Computed values

Mn₅SiB₂ (I4/mcm) by r2SCAN → magnetic moment per atom 1.21 Bohr magnetons per atom; vs experiment: saturation moment per atom = 0.7662 μB (polycrystal, 5 K, SQUID magnetometry)
Cu-Zn compound Cu₉Zn₅ (R-3m) by r2SCAN → magnetic moment per atom 0.00 Bohr magnetons per atom
SrPb₃Mn₄S₄Br₈ (Pm) by r²SCAN+U+rVV10 → magnetic moment per atom 0.00 Bohr magnetons per atom
Li3RhO4 (Cmmm), -1% biaxial strain in the (010) plane by TASK → magnetic moment per atom 0.00 Bohr magnetons per atom
Cu-Sn compound Cu₄Sn (R-3m) by vdW-DF-cx → magnetic moment per atom 0.00 Bohr magnetons per atom
lanthanum sulfide La₅S₇ (C2/m) by r2SCAN → magnetic moment per atom 0.00 Bohr magnetons per atom
MnAlF5 (Immm) by PBEsol+U+SOC → magnetic moment per atom 0.71 Bohr magnetons per atom
mercury tin selenide HgSn₁₁Se₂₂ (P-1) by r²SCAN+rVV10 → magnetic moment per atom 0.00 Bohr magnetons per atom
Y2Ir2Sn (P4/mbm) by r²SCAN+rVV10 → magnetic moment per atom 0.00 Bohr magnetons per atom
Mn-Cu-Zn compound MnCu₄Zn₅ (P4/mmm) by r2SCAN → magnetic moment per atom 0.00 Bohr magnetons per atom
K2VCl4 (I4/mmm) by r²SCAN+U+rVV10 → magnetic moment per atom 0.00 Bohr magnetons per atom
rhodium tungsten oxide Rh₂WO₆ (P4₂/mnm) by r²SCAN+U → magnetic moment per atom 0.00 Bohr magnetons per atom
iron cobalt germanide Fe₂CoGe (F-43m) by r2SCAN → magnetic moment per atom 1.47 Bohr magnetons per atom; vs experiment: saturation moment per atom = 1.25 μB (polycrystal, 5 K, SQUID magnetometry at 5 T)
YInW2N6 (Pbca) by r2SCAN → magnetic moment per atom 0.00 Bohr magnetons per atom
magnesium titanium tantalum nitride MgTiTaN₃ (P6₃mc) by r2SCAN → magnetic moment per atom 0.00 Bohr magnetons per atom
lutetium copper cobalt oxide Lu₁₆Cu₁₅CoO₄₈ (P-1) by r²SCAN+U (remark: the magnetic order is undecided) → magnetic moment per atom 0.03 Bohr magnetons per atom
cesium potassium manganese bromide CsK₂MnBr₅ (I4/mcm) by r²SCAN+U+rVV10 → magnetic moment per atom 0.00 Bohr magnetons per atom
Fe3RhPt2 (P3m1) by rMS-RPBEl → magnetic moment per atom 1.57 Bohr magnetons per atom
indium tin sulfide In₂Sn₃S₇ (P2₁/m) by HSE06 → magnetic moment per atom 0.00 Bohr magnetons per atom
Nb-Sn-Bi compound NbSn₂Bi (C2) by r²SCAN+rVV10 → magnetic moment per atom 0.00 Bohr magnetons per atom
NaCaTi₃NbV₂Co₆Sb₈ (Pm) by r2SCAN → magnetic moment per atom 0.00 Bohr magnetons per atom
NbCo3, (0001) film, about 14 Å thick by vdW-DF2 → magnetic moment per atom 0.24 Bohr magnetons per atom
ZnAl₂SiO₆ (P2₁/c) by r2SCAN → magnetic moment per atom 0.00 Bohr magnetons per atom
Rh-Ni compound Rh₃Ni₇ (C2/m) by PBEsol (remark: doubtful) → magnetic moment per atom 0.60 Bohr magnetons per atom
BaCo3O6 (C2/m) by r²SCAN+U → magnetic moment per atom 0.00 Bohr magnetons per atom
inverse Heusler Fe₂RuGe by r2SCAN → magnetic moment per atom 1.35 Bohr magnetons per atom
Yb(OH)3 (R-3) by r2SCAN → magnetic moment per atom 0.14 Bohr magnetons per atom
Sr₂LaFe₂RuO₉ (P-3m1) by vdW-DF-C09 → magnetic moment per atom 0.62 Bohr magnetons per atom
MnGa2Se4 (I-4), -2.4% biaxial strain in the (001) plane by PBEsol → magnetic moment per atom 0.71 Bohr magnetons per atom
CaMn2As2 (P-3m1), +1% biaxial strain in the (0001) plane by HSE06 (remark: not the ground state) → magnetic moment per atom 2.00 Bohr magnetons per atom
yttrium vanadium germanide YVGe (P4/nmm) by r2SCAN → magnetic moment per atom 0.21 Bohr magnetons per atom
TeS₂ (R-3m) by optB86b-vdW → magnetic moment per atom 0.00 Bohr magnetons per atom